First-principles data

| compound | symmetry | system | theory | remark | result | measured |
|---|---|---|---|---|---|---|
| Nb3TiC2N2 | Pmm2 | on the lattice of Nb3VC2N2 | DFT-HSE06 | - | density of states within about 0.2 eV of the Fermi level 0.305 states/eV per atom | - |
| triclinic LuWO4 | P-1, No. 2 | - | r2SCAN+U | - | static dielectric constant 23.0 | - |
| CsGaS3 | P21/c | neutral Ga vacancy, 40-atom cell | DSH | doubtful | calculated widest gap near the Fermi level 2.469 eV | undoped CsGaS3 (P21/c): band gap 2.78 eV (powder, optical absorption edge) |
| orthorhombic Sr2Pt2Ge | Fdd2, No. 43 | - | DFT-r2SCAN | - | colour CIELAB (L*) 76; colour CIELAB (a*) 2; colour CIELAB (b*) 5; colour CIELAB (C*) 6 | - |
| Hf3SiN | - | (110) slab, ≈10-Å-thick layer, indices in the ordered crystal's lattice basis | DFT-HSE06 | - | density of states within about 0.2 eV of the Fermi level 0.405 states/eV per atom | - |
| tetragonal Cu2InGaSe4 | I-4, No. 82 | hole-type charge carriers | r2SCAN + spin-orbit coupling | The undoped crystal's own electrons and holes change the coefficient by 10 μV/K or more up to 10¹⁹ per cm³ at 600 K and up to 10²⁰ at 900 K, and the second set's often at heavier doping and lower temperature too. Those values, of which some even have their sign reversed, hang on the gap, and on giving electrons and holes the same relaxation time. r2SCAN usually makes a gap too narrow. HSE06 gives these bands a gap of 1.03 eV | Seebeck coefficient at 600 K (doping 1e+18 per cm³) -96 μV/K; Seebeck coefficient at 600 K (doping 1e+19 per cm³) 404 μV/K; Seebeck coefficient at 600 K (doping 1e+20 per cm³) 284 μV/K; Seebeck coefficient at 600 K (doping 1e+21 per cm³) 126 μV/K | - |
| monoclinic C15H15NO3 | P2_1, No. 4 | - | r2SCAN+rVV10 | - | electron mass (along b) 7.2 m_e; electron mass (along a) 16 m_e | - |
| orthorhombic Y2Ni3Cu4 | Fmmm, No. 69 | - | DFT-r2SCAN | - | plasma frequency 3.49 eV; rms Fermi velocity 3.22 ×10⁵ m/s; resistivity times mean free path 14.0 ×10⁻¹⁶ Ω m²; lowest plasma frequency 3.02 eV; highest plasma frequency 3.80 eV; resistivity times mean free path along best axis 11.9 ×10⁻¹⁶ Ω m² | - |
| InGa2Cl7 | Pna21 | (100) surface, ending in Cl over Cl, Cl and InGa, from the bulk band edges | DFT-HSE06 | - | surface electron affinity 2.70 eV | - |
| amorphous Zr51Si28Ti16P5 | - | - | DFT-r2SCAN | a learned potential made the glass; this method failed its lab check | total thermal conductivity at 300 K 4.06 W/(m K); electronic thermal conductivity at 300 K 3.55 W/(m K); vibrational thermal conductivity at 300 K 0.51 W/(m K) | - |
| monoclinic SnB2S4(100) slab | P2_1/c, No. 14 | S-terminated, with Sn beneath | DFT-r2SCAN | - | calculated gap at face 1.98 eV | - |
| tetragonal TbTmCu2O2Se2 | P4mm, No. 99 | - | DFT-r2SCAN | 4f levels left out | energy above hull 16 meV/atom; density 8.30 g/cm³ | - |
| orthorhombic UCu5In | Pnma, No. 62 | - | DFT-r2SCAN | - | formation energy -0.09 eV per atom | - |
| tetragonal TaPt9Al2 | P4/mmm, No. 123 | - | DFT-r2SCAN | - | colour CIELAB (L*) 82; colour CIELAB (a*) -2; colour CIELAB (b*) -1; colour CIELAB (C*) 2 | - |
| triclinic Ta3NbAs4O4 | P1, No. 1 | - | DFT-PBEsol | - | density 9.034 g/cm³; mean distance to the nearest neighbour 2.195 Å; lattice constant a 5.468 Å; lattice constant b 5.643 Å; lattice constant c 6.051 Å; mean distance from the As site to its 4 nearest neighbours 2.678 Å | - |
| trigonal NiAgAs2 | P-3m1, No. 164 | - | DFT-r2SCAN | - | width of hyperbolic range 0.00 eV; mean interband ε2 from 800 to 2500 nm 27 | - |
| Pd2Ni2AsP | P4mm | - | DFT-r2SCAN | - | volume 13.5 Å³ per atom | - |
| rhombohedral YMg2Co9 | R-3m, No. 166 | - | DFT-r2SCAN | - | states at the Fermi level per eV per atom of its element (Y 4d) 0.43; states at the Fermi level per eV per atom of its element (Co 3d) 0.67 | - |
| rhombohedral FeNb3(PO4)6 | R3, No. 146 | - | r2SCAN+U shifted to the HSE06 gap | - | refractive index at 589 nm (across c) 1.84; refractive index at 589 nm (along c) 1.83 | - |
| beta-Ga2O3 | C2/m | Mg on Ga's site, site 4i at 0.34 0 0.19 | DD-RSH-CAM | further charges may be stable | emission width at 300 K (electron capture at charge 0) 0.76 eV | - |
| LaNi4Ga6 | P-6m2 | - | DFT-r2SCAN | - | density 7.97 g/cm³; energy above competing phases 51 meV/atom; cohesive energy 4.08 eV/atom; states at Fermi level 0.49 per eV per atom | - |
| ScHf2Rh4Zn | R-3m | - | DFT-PBEsol | - | formation energy -0.86 eV per atom | - |
| ScPdSb (100) grown on ZnTe (100), coincidence cell 2 | - | - | r2SCAN+rVV10 | - | work of separation 1.54 J/m²; shortest distance across 2.69 Å; interface dipole -0.393 eV | - |
| monoclinic BaAu2Al3 | C2/m, No. 12 | - | DFT-r2SCAN | - | states at Fermi level with spin-orbit coupling 0.39 per eV per atom | - |